Simulation summary

Task: estimate the DFT-HSE06 result for (H3O)Ti2O3(HF)F3·2H2O in P-1, no. 2.
Answer: calculated band gap 3.75 eV

Q: What does DFT-HSE06 give for bismuth telluroiodide in P63mc, no. 186?
A: The calculated band gap is 1.71 eV.
Experimentally, BiTeI (trigonal polar layered, P3m1) has a band gap of 0.36 eV (optical spectroscopy).

Task: estimate the DFT (LDA) result for a (100)-oriented Ag2LaSn2 surface in I4/mmm, no. 139 (6.8 Å film).
Answer: calculated band gap 0.00 eV

Task: estimate the r2SCAN+rVV10 result for C18H7F5 in C2/c.
Answer: calculated band gap 1.98 eV

Q: What does PBEsol+D3(BJ) give for AgCd in I41/amd, no. 141?
A: The calculated band gap is 0.00 eV.
In the lab, AgCd (Pm-3m) shows a band gap of 0 eV (metallic, no gap).

Task: estimate the PBEsol+DMFT result for CrMn2Ga in Fm-3m (+1.2% biaxial strain in the (001) plane).
Answer: calculated band gap 0.00 eV

Q: What does HSE06+D3(BJ) give for Pt3S3Se2Te in P3m1, no. 156 (-3% biaxial strain in the (0001) plane, other dimensions held)?
A: The calculated band gap is 0.00 eV.

Task: estimate the rev-vdW-DF2 result for Be2SSe3TeZn3 in Cm, no. 8.
Answer: calculated band gap 1.87 eV

Q: What does DFT-HSE06 give for AlRhW2 in I4/mmm, no. 139 (on the lattice of W2RhCo)?
A: The calculated band gap is 0.00 eV.

Q: What does HSE06+D3 give for Cu3I4Li in Pnma, no. 62?
A: The calculated band gap is 3.18 eV.

Task: estimate the sX-LDA result for STeZn2 in P3m1, no. 156.
Answer: calculated band gap 0.95 eV
When ZnS0.5Te0.5 (alloy) is measured, the band gap is 2.36 eV.

Q: What does B1WC give for GeO4Sn in Cmmm, no. 65 (+1.5% biaxial strain in the (001) plane)?
A: The calculated band gap is 2.44 eV.

Q: What does SCAN give for Hf2S2Se4Ta in P3m1, no. 156?
A: The calculated band gap is 0.00 eV.

Task: estimate the OFR2 result for LiBaBO3 in C2/m.
Answer: calculated band gap 4.30 eV

Task: estimate the DFT-HSE06 result for a random substitutional alloy of CaMn0.5V0.5O3 in Pnma, no. 62.
Answer: calculated band gap 1.77 eV

Q: What does DFT-HSE06 give for alpha-boron suboxide?
A: The calculated band gap is 2.80 eV.